Calculated properties

compound; space group; case; functional; remark; result; experiment
Nb3Sb2Te5; I-43m; V_Te defect, site 8c at 0.34 0.34 0.34; r2SCAN with HSE06 band edges; -; "(-1/-2) CTL above the VBM 1.02 eV; (-1/-2) CTL below the CBM 0.23 eV; (-2/-3) CTL above the VBM 1.23 eV; (-2/-3) CTL below the CBM 0.02 eV"; -
CaGaC3; P6/mmm; -; r2SCAN meta-GGA; -; heat of formation -0.3 eV/atom; -
Ag2HgSiSe3S; Cm; Fe_i defect; the study of a defect (r2SCAN+rVV10, against HSE06's band edges); -; "E_f(defect) at E_F = (E_V + E_C)/2 for the most favorable chemical potentials 1.11 eV; interstitial formation energy at mid-gap (elemental reference) 0.80 eV"; -
wurtzite AlN; P6_3mc; V_N-H_i complex; r2SCAN meta-GGA; the atom fills the vacancy; (+2/0) CTL above the VBM 2.62 eV; -
Zn8TeSe7; F-43m; p-type transport; HSE06 with spin–orbit coupling; -; "Seebeck coefficient at 600 K and a carrier concentration of 1e+18 cm⁻³ 583 μV K⁻¹; Seebeck coefficient at 600 K and a carrier concentration of 1e+19 cm⁻³ 386 μV K⁻¹; Seebeck coefficient at 600 K and a carrier concentration of 1e+20 cm⁻³ 200 μV K⁻¹; Seebeck coefficient at 600 K and a carrier concentration of 1e+21 cm⁻³ 70 μV K⁻¹"; -
TiIr2Cu; P4/mmm; 193Ir Mössbauer spectrum; r2SCAN meta-GGA; -; Ir Mössbauer isomer shift with respect to iridium metal 0.64 mm/s; -
CoAl2S4; I41/amd; -; r2SCAN meta-GGA; not the ground state; "lattice parameter a 7.051 Å; lattice parameter c 9.965 Å"; -
Mn5SiB2; I4/mcm; -; r2SCAN meta-GGA; -; "highest magnetic moment on any atom 2.39 μ_B; magnetization 1.39 T; absolute DOS spin polarization at E_F 45 %; energetic preference for ferromagnetism over the lowest-lying alternative ordering 56 meV per magnetic atom"; saturation moment per atom 0.7662 μB (polycrystal, 5 K, SQUID magnetometry)
Ca2Pd5Au12; R-3m; -; r2SCAN meta-GGA; -; "4d orbital population per Pd atom (occupied states) 9.5; normalized first moment of the occupied Pd 4d projected density of states about E_F -2.27 eV; 5d orbital population per Au atom (occupied states) 9.8; normalized first moment of the occupied Au 5d projected density of states about E_F -4.29 eV"; -
Fe2PtAl3; P4/mmm; +1% uniaxial strain along [100]; HSEsol; -; "density of states within about 0.2 eV of the Fermi energy 0.250 states/eV per atom; maximum local spin moment 0.027 μ_B"; -
Mg2AgAu; P4/mmm; -; r2SCAN meta-GGA; -; "mean Bader effective charge Q_B of Mg 1.59 e; mean Bader effective charge Q_B of Ag -1.36 e; mean Bader effective charge Q_B of Au -1.82 e"; -
BaO6Cl2; Fdd2; -; r2SCAN meta-GGA; -; heat of formation -0.9 eV/atom; BaO6Cl2 (phase not stated): formation enthalpy -762.7 kJ/mol (298 K)
ZnNiFeF6; P42nm; -; r2SCAN+U; -; "minimum Ni–F interatomic distance 1.99 Å; minimum Zn–F interatomic distance 2.00 Å; minimum Fe–F interatomic distance 2.03 Å"; -
Ga2Sn4BiAs; P1; -; HSE06 hybrid DFT; -; calculated energy gap 0.0 eV; -
La3Pd4Ag2; C2/m; -; r2SCAN meta-GGA; -; "4d orbital population per Ag atom (occupied states) 9.8; normalized first moment of the occupied Ag 4d projected density of states about E_F -4.97 eV"; -
Ca2MnVO7; Cm; -; r2SCAN+U; -; "Néel temperature 2.6 K; mean-field critical temperature 5.4 K; paramagnetic Curie temperature θ_p -2.3 K; bandwidth of spin-wave excitations 1.8 meV; maximum spin-wave velocity 0.82 km s⁻¹; lowest spin-wave speed c_min 0.14 km s⁻¹"; -
CdZn2S3; P3m1; -; r2SCAN meta-GGA; -; average volume per atom 21 Å³ per atom; -
PrCuGe2; Cmcm; -; r2SCAN meta-GGA; -; "Bader volume averaged over Pr sites 21.0 Å³; Bader volume averaged over Cu sites 14.6 Å³; Bader volume averaged over Ge sites 21.3 Å³"; -
CdSnAsP; Cc; -; r2SCAN+rVV10 and r2SCAN; signs depend on the cell's orientation; "piezoelectric constant e31 0.03 C/m²; piezoelectric constant e32 -0.01 C/m²; piezoelectric constant e33 0.01 C/m²; piezoelectric constant e35 0.01 C/m²"; -
KPrO2; R-3m; p-type transport; HSE06 hybrid DFT; -; "Seebeck coefficient at room temperature and a carrier concentration of 1e+18 cm⁻³ 813 μV K⁻¹; Seebeck coefficient at room temperature and a carrier concentration of 1e+19 cm⁻³ 615 μV K⁻¹; Seebeck coefficient at room temperature and a carrier concentration of 1e+20 cm⁻³ 420 μV K⁻¹; Seebeck coefficient at room temperature and a carrier concentration of 1e+21 cm⁻³ 241 μV K⁻¹"; -
hexagonal Mg(0001)/tetragonal CdSiAs2(110) interface; -; -; r2SCAN+rVV10; -; "shortest nearest-neighbour distance across the interface 2.64 Å; interface dipole potential -0.52 eV"; -
Ca3Al2As4; C2/c; interstitial As; r2SCAN with HSE06 band edges; -; "(+1/0) CTL above the VBM 0.26 eV; (+1/0) CTL below the CBM 1.47 eV; (0/-1) CTL above the VBM 0.43 eV; (0/-1) CTL below the CBM 1.30 eV"; -
CsAsSe2; Pbca; H_i defect, in the growth that favours it most; r2SCAN+rVV10 with HSE06 band edges; further charges may be stable; "defect formation energy of the +1 charge state for E_F at the valence band edge 0.64 eV; defect formation energy of the -1 charge state for E_F at the valence band edge 2.40 eV"; -
CuAu-ordered CuAlS2; -; Al_S defect; r2SCAN with HSE06 band edges; -; free-to-bound emission linewidth at room temperature (electron capture in charge state +1) 0.28 eV; -
Ca2SnO4; Pbam; -; r2SCAN meta-GGA; -; "coefficient of thermal expansion (CTE) in the a direction at room temperature 9.8 10⁻⁶/K; linear thermal expansion coefficient α_b at room temperature 10.3 10⁻⁶/K; coefficient of thermal expansion (CTE) in the c direction at room temperature 8.9 10⁻⁶/K"; -
rock-salt NaF; -; -1.5% biaxial strain in the (111) plane; DFT-LDA; -; average volume per atom 11 Å³ per atom; unstrained NaF (Fm-3m): volume 12.49 Å³/atom (341 K, diffraction)
Li2CdPb; Fm-3m; neutral Pb vacancy, Pb-rich; r2SCAN meta-GGA; -; formation energy before geometry optimization 1.10 eV; -
Rb2TlUCl8; P2/m; -; r2SCAN+U; -; "size of the spin moment per uranium atom with spin-orbit interaction included 1.03 μ_B; total spin mag. moment incl. SO coupling 0.93 μB per formula unit"; -
Cd3TeS2; Fdd2; S on Cd's site, site 16b at 0.02 0.08 0.51, in the growth that favours it most; r2SCAN+rVV10 with HSE06 band edges; further charges may be stable; "defect formation energy of the +2 charge state for E_F at the valence band edge 2.08 eV; defect formation energy of the +1 charge state for E_F at the valence band edge 2.20 eV; defect formation energy of the 0 charge state for E_F at the valence band edge 2.42 eV; defect formation energy of the -1 charge state for E_F at the valence band edge 3.63 eV; defect formation energy of the -2 charge state for E_F at the valence band edge 5.15 eV"; -
rhombohedral Bi(01-12)/orthorhombic RuSb2(110) interface; -; -; r2SCAN+rVV10; -; "shortest nearest-neighbour distance across the interface 3.00 Å; interface dipole potential -0.397 eV"; -
Zr5Pb3Se; P6_3/mcm; V_Se^{×} defect, 36-atom cell, from the pure elements; SOGGA; doubtful: it includes the strain energy of another functional's geometry; defect formation enthalpy ΔH_f 2.4 eV; -
Co5Al4Ge; P4/mmm; +1% uniaxial strain along [001]; r2SCAN meta-GGA; -; net magnetic moment μ 0.2 μB per atom; -